* ErBiI<sub>6</sub> [C2]: r²SCAN+rVV10 volume 42.5 Å3/atom
* TlBi<sub>2</sub>O<sub>4</sub>Cl [P4/mmm]: DFT (r2SCAN) volume 16.8 Å3/atom
* Ba<sub>2</sub>YF<sub>7</sub> [C2/c]: DFT (r2SCAN) volume 15.1 Å3/atom
* Hf<sub>3</sub>Mn<sub>2</sub>Al<sub>6</sub> [Pmmn]: DFT (r2SCAN) volume 16.7 Å3/atom
* Cs<sub>3</sub>Ac<sub>3</sub>PuO<sub>8</sub> [R-3m]: DFT (r2SCAN) volume 23.4 Å3/atom
* PrIrCl [R-3m]: r²SCAN+D4 volume 26.0 Å3/atom
* MoPd<sub>2</sub>Au<sub>2</sub> [P-3m1]: SevenNet-l3i5 (machine-learned potential) volume 16.5 Å3/atom
* V<sub>5</sub>Si [Cmmm], at 4.5 GPa: optPBE-vdW volume 13.0 Å3/atom
* chalcopyrite beryllium silicon nitride: DFT (r2SCAN) volume 8.3 Å3/atom; vs measured: BeSiN2 (Pna21): volume 8.36 Å³/atom (diffraction)
* CuHf15O32 [P1]: DFT (r2SCAN) volume 11.1 Å3/atom
* AcScRuO<sub>6</sub> [P312]: DFT (r2SCAN) volume 14.4 Å3/atom
* Ti2N2Se [P-3m1]: AM05 volume 12.6 Å3/atom
* Li<sub>9</sub>BiSb<sub>2</sub> [Immm]: DFT-PBEsol volume 17.5 Å3/atom
* Hf<sub>2</sub>VCN<sub>2</sub> [Imm2]: SevenNet-l3i5 (machine-learned potential) (remark: not the ground state) volume 11.1 Å3/atom
* CrFe2Pd6 [Fmmm]: DFT (r2SCAN) volume 14.3 Å3/atom
* Zn2SnSiAs4 [Ama2]: DFT-PBEsol volume 23.3 Å3/atom